monoclinic Fe5O6 (#4) by r2SCAN+U => cell volume per atom 10.2 Å^3/atom
K3VO4 (P213) by r2SCAN+rVV10 => cell volume per atom 17.2 Å^3/atom [experimental value: K3VO4 (I-42m): volume = 17.82 Å³/atom (diffraction)]
Rb2CdZnAs2 (P-6m2) by PET-MAD-S 1.6+D3(BJ) (machine-learned potential) => cell volume per atom 29.5 Å^3/atom
perovskite GdNiO3 (#62) by DFT-r2SCAN => cell volume per atom 10.7 Å^3/atom